Within r2SCAN meta-GGA, Y3RuPt2 (space group P4/mmm) is found to have a bandwidth of hyperbolic dispersion of 0.00 eV and a mean imaginary dielectric constant ε₂ due to interband transitions at wavelengths of 800 to 2500 nm of 35.

As measured, Fe2SiO4 (Mg2SiO4 type, Pnma) has a formation enthalpy of -1448 kJ/mol, or -2.144 eV/atom (298 K). iron orthosilicate (Fe$_2$SiO$_4$) (space group R3m, no. 160) was studied in r2SCAN meta-GGA, where its formation enthalpy equals -2.0 eV/atom.

Within r2SCAN+rVV10, Rb$_2$SrSnBr$_6$ (space group P2$_1$/c, no. 14) is found to have an average Bader charge of Rb of 0.85 e, an average Bader charge of Sr of 1.58 e, an average Bader charge of Sn of 1.22 e and an average Bader charge of Br of -0.75 e.

Sr2Ag4Zn3In (space group P-4m2) was studied in r2SCAN meta-GGA, where its ε$_1$ at 633 nm equals -19 and its imaginary part of the dielectric constant at a wavelength of 633 nm equals 10.

Within r2SCAN meta-GGA, Rh2CuAl (space group Fm-3m) is found to have a bulk modulus of 214 GPa.

In the lab, MnCo2Sn (Fm-3m) shows a volume of 13.57 Å³/atom (diffraction). MnCo2Sn (space group Fm-3m) was studied in r2SCAN meta-GGA, where its average volume per atom equals 13 Å3/atom.

VPt3 (space group Pmmn) was studied in r2SCAN meta-GGA, where its theoretical density equals 18.03 g cm⁻³, its mean distance to the closest neighbouring atom equals 2.701 Å, its a-axis lattice constant equals 4.463 Å, its lattice constant b equals 5.483 Å, its c-axis lattice parameter equals 4.789 Å and its ⟨d$_{NN}$⟩ (V site, 12-fold coordination) equals 2.741 Å.

SnVO$_4$ (space group Cmmm, no. 65) was studied in Boltzmann equation in the hybrid HSE06, where its relative coherence contribution to the lattice thermal conductivity at 300 K (BTE, HSE06) equals 2.35 % and its HSE06 average phonon linewidth-to-frequency ratio at 300 K equals 2.2 %.

MgSeO4 (space group Pnma) was studied in r2SCAN meta-GGA, where its bulk modulus equals 66 GPa.

Within r2SCAN with HSE06 band edges, the hydrogen interstitial in 2H delafossite YCuO$_2$ is found to have an E(+1/0) - E$_{VBM}$ of 1.30 eV, an E$_{CBM}$ - E(+1/0) of 2.64 eV, an E(0/-1) - E$_{VBM}$ of 2.20 eV and an E$_{CBM}$ - E(0/-1) of 1.75 eV.

Measurements on Si3N4 (P31c) find a refractive index of 2.1 (α, single crystal). Measurements on Si3N4 (amorphous) find an electronic permittivity of 3.8. Within r2SCAN meta-GGA, α-silicon nitride is found to have an ε$_∞$ of 4.02, an ionic contribution to the dielectric constant of 3.68, a n of 2.00, a birefringence of 0.013, a R (below E$_g$) of 0.112 and a clamped-ion polarisability of 8.75 Å³ per formula unit.

orthorhombic Pb3CdTeSSe2 (space group Amm2, orthorhombic) was studied in DFT (PBEsol), where its lowest optical phonon frequency at Γ (imaginary shown as negative) equals 30.44 cm⁻¹.

cubic perovskite rubidium lead trichloride (space group Pm$\bar{3}$m, no. 221) was studied in SG4, where its average volume per atom equals 36 Å3/atom.

Within r2SCAN+rVV10, amorphous Ta$_{0.54}$Ti$_{0.36}$Hf$_{0.1}$O$_{2.27}$ (remark: a learned potential made the glass; this method failed its lab check; its conductivities tend to be low) is found to have a harmonic (Allen-Feldman) thermal conductivity at 100 K of 0.386 W/(m·K), a harmonic (Allen-Feldman) thermal conductivity at 150 K of 0.533 W/(m·K), a harmonic (Allen-Feldman) thermal conductivity at 200 K of 0.643 W/(m·K), a harmonic (Allen-Feldman) thermal conductivity at 250 K of 0.724 W/(m·K), a harmonic (Allen-Feldman) thermal conductivity at 400 K of 0.862 W/(m·K) and a harmonic (Allen-Feldman) thermal conductivity at 500 K of 0.908 W/(m·K).

KAgBiCl$_5$ (space group C2/c, no. 15) was studied in r2SCAN+rVV10, where its theoretical band gap equals 3.2 eV.

Within r2SCAN meta-GGA, MoPdPt4 (space group C2/m) is found to have a Mo-4d N(E$_F$) per eV per Mo atom of 1.64, a Pd-4d N(E$_F$) per eV per Pd atom of 0.93 and a Pt-5d N(E$_F$) per eV per Pt atom of 0.75.

Within r2SCAN meta-GGA, V$_3$WMn$_2$ (space group P4/mmm, no. 123) is found to have an ε$_1$ at 633 nm of 1.6 and an imaginary part of the dielectric constant at a wavelength of 633 nm of 29.

BiAlRhO$_6$ (space group P$\bar{3}$1c, no. 163) was studied in r2SCAN meta-GGA, where its Bi-6s N(E$_F$) per eV per Bi atom equals 0.023, its Bi-6p N(E$_F$) per eV per Bi atom equals 0.018, its Al-3p N(E$_F$) per eV per Al atom equals 0.011, its Rh-4d N(E$_F$) per eV per Rh atom equals 1.11 and its O-2p N(E$_F$) per eV per O atom equals 0.20.

Within r2SCAN+U, Mn3TiO8 (space group P63mc) (at 300 K) is found to have a lattice thermal conductivity along the a axis within a single 100 nm grain of 11 W/(m·K), a b-axis κ$_{ph}$ within one 100 nm crystallite of 11 W/(m·K) and a lattice thermal conductivity κ$_L$ of an individual 100 nm crystallite along the c axis of 7.1 W/(m·K).

Within r2SCAN+rVV10, Fm-3m HfO2(111), distorted by relaxation, on P63/mmc Ru(0001) (remark: this method missed its lab check) is found to have a bulk static dielectric constant of the film material along the film normal of 31.9 and a surface-normal component of the film material's bulk electronic dielectric tensor of 4.93.

ThV$_2$Si$_2$C (space group P4/mmm, no. 123) was studied in r2SCAN meta-GGA, where its DOS-weighted average of E − E$_F$ over occupied Si 3p states equals -3.38 eV, its number of 2p electrons per carbon atom in filled states equals 3.2 and its DOS-weighted average of E − E$_F$ over occupied C 2p states equals -3.79 eV.

C$_{20}$H$_{20}$I$_2$N$_8$ (space group P$\bar{1}$, no. 2) was studied in r2SCAN+rVV10 shifted to the HSE06 gap, where its zero-frequency electronic refractive index equals 1.87, its ε$_∞$ equals 3.49, its index of refraction n for 589 nm light equals 1.94, its optical anisotropy Δn in the long-wavelength limit equals 0.567, its refractive-index anisotropy at 589 nm equals 0.657 and its Abbe number equals 15.

CsMnIO$_6$ (space group P312, no. 149) was studied in r2SCAN meta-GGA, where its density of states effective mass for electrons equals 3.4 m₀, its N$_c$ at 300 K equals 1.6e+20 per cm³, its energy offset of the next same-spin conduction band equals 0.37 eV, its hole effective mass m$_p$* equals 48 m₀, its density-of-states mass m$_d$* for holes equals 21 m₀ and its 300 K effective density of valence-band states N$_V$ equals 2.4e+21 per cm³.

Within HISS, MoIrGe (space group Imma, no. 74) is found to have an average volume per atom of 14 Å3/atom.

iridium tetrafluoride (IrF$_4$) (space group Cmce, no. 64) was studied in r2SCAN+rVV10, where its average volume per atom equals 12 Å3/atom.

AuSn$_4$(010) (Ccce)/PmPo(100) (Fm$\bar{3}$m) was studied in r2SCAN+rVV10, where its ideal work of separation equals 1.19 J/m², its shortest distance across the interface equals 2.83 Å and its contact potential difference Φ(AuSn$_4$) − Φ(PmPo) equals 1.05 eV.

Within HSE06 + SOC, holes in LiB2N2H11 (space group P21/c) is found to have a S (900 K, doping 1e+18 cm⁻³) of 829 uV/K, a S (900 K, doping 1e+19 cm⁻³) of 631 uV/K, a S (900 K, doping 1e+20 cm⁻³) of 432 uV/K and a S (900 K, doping 1e+21 cm⁻³) of 232 uV/K.

Within r2SCAN meta-GGA, Sc$_4$HfRh$_5$ (space group P4/mmm, no. 123) is found to have an average Bader charge of Sc of 1.58 e, an average Bader charge of Hf of 1.67 e and an average Bader charge of Rh of -1.60 e.

Within r2SCAN+rVV10, ordered K$_{0.6}$Na$_{0.4}$I$_{0.6}$Br$_{0.4}$ (space group I4/mmm, no. 139) is found to have an electron effective mass of 0.41 m₀.

Within r2SCAN meta-GGA, La2SnO2S3 (space group Pnma) is found to have a static dielectric constant ε$_0$ of 18.

CuCrHfS$_4$ (space group Imma, no. 74) (T = 300 K) was studied in r2SCAN meta-GGA, where its lattice thermal conductivity along the a axis equals 7.5 W/(m·K), its b-axis lattice thermal conductivity equals 7.6 W/(m·K) and its lattice thermal conductivity κ$_l$ in the c direction equals 5.8 W/(m·K).

Li$_2$Ba$_2$CeO$_5$ (space group C2/m, no. 12) was studied in r2SCAN meta-GGA, where its energy above the hull (EAH) equals 1 meV atom⁻¹, its energy of cohesion equals 5.41 eV/atom and its theoretical density equals 5.61 g cm⁻³.